Calculated properties

We ran r²SCAN on HfZr₂Pd₉ in P4/mmm and found that its cell volume per atom is 15.9 Å3/atom.
When RbLi₂PBr₆ in R-3 is calculated with optB88-vdW, the bulk elastic modulus is 18 GPa.
When NaInGeS₄ in Cmcm is calculated with r2SCAN+rVV10, the me* along c is 0.17 m_0, the conduction-band effective mass along b is 0.45 m_0 and the electron effective mass along a is 0.47 m_0.
We ran r2SCAN+U+rVV10 on KPbTiCl6 in Cc and found that its Weiss constant θ is 0.41 K.
We ran r2SCAN+rVV10 on amorphous Si52Al29Zr10B9 oxynitride with 16% N (remark: a learned potential made the glass) and found that its density is 2.978 g cm⁻³, its E-modulus is 104 GPa, its average coordination number of the cations is 4.18, its avg. bond length is 1.751 angstrom and its energy of formation from the elements is -2.69 eV atom⁻¹.
In the lab, BaZrGe3O9 (P-6c2) shows a static permittivity of 9.45 (polycrystal, microwave resonance). When BaZrGe₃O₉ in P-6c2 is calculated with r²SCAN, the static εr is 10.4.
When Y₂Ni₆AlTl₃ in C2/m (+1% (100) biaxial strain) is calculated with PBEsol, the cell volume per atom is 16.8 Å3/atom.
We ran r²SCAN on Ca3NF3 in Pm-3m and found that its F_vib(50 K) is 47 meV atom⁻¹, its F_vib(100 K) is 45 meV atom⁻¹, its F_vib(200 K) is 34 meV atom⁻¹, its F_vib(298 K) is 14 meV atom⁻¹, its F_vib(600 K) is -89 meV atom⁻¹ and its F_vib(1000 K) is -283 meV atom⁻¹.
We ran r²SCAN on Ca10(AsO4)6Se in P-3 and found that its bulk modulus divided by modulus of rigidity is 2.08, its vl is 5.98 km/s, its shear sound velocity is 3.24 km/s, its average speed of sound is 3.61 km/s, its Debye temperature is 446 K and its minimum lattice thermal conductivity is 1.2 W/m·K.
When Sm3CuSnS7 in P63 is calculated with r2SCAN shifted to the HSE06 gap, the long-wavelength refractive index is 2.59, the high-frequency dielectric constant is 6.71, the index of refraction at 589 nm is 2.77, the long-wavelength birefringence is 0.045, the Δn(589 nm) is 0.067 and the direct absorption edge (α = 1 μm⁻¹) is 2.85 eV.
When C₁₆H₁₆Cl₂N₄O₆ in P-1 is calculated with r2SCAN+rVV10 shifted to the HSE06 gap, the long-wavelength refractive index is 1.77, the high-frequency dielectric constant is 3.12, the index of refraction at 589 nm is 1.83, the long-wavelength birefringence is 0.380, the Δn(589 nm) is 0.440 and the Abbe's number is 17.
We ran r²SCAN on ordered Hf₀.₂Ti₀.₈Rh in P4/mmm and found that its interband contribution to ε2 at 3 eV is 18 and its interband contribution to ε2 at 5 eV is 13.
We ran AM05 on YZnPO in P4/nmm and found that its cell volume per atom is 15.9 Å3/atom.
We ran r²SCAN on Y₃RuO₇ in Amm2 and found that its calculated Eg is 1.05 eV.
We ran r2SCAN+rVV10 on TlHg2InBr8 in P-1 and found that its Hg–Br nearest-neighbor distance is 2.54 angstrom, its In–Br nearest-neighbor distance is 2.60 angstrom and its Tl–Br nearest-neighbor distance is 3.25 angstrom.
When La₁₂Mo₁₁O₃₆ in P-1 is calculated with r2SCAN+U, the enthalpy of formation is -2.97 eV atom⁻¹.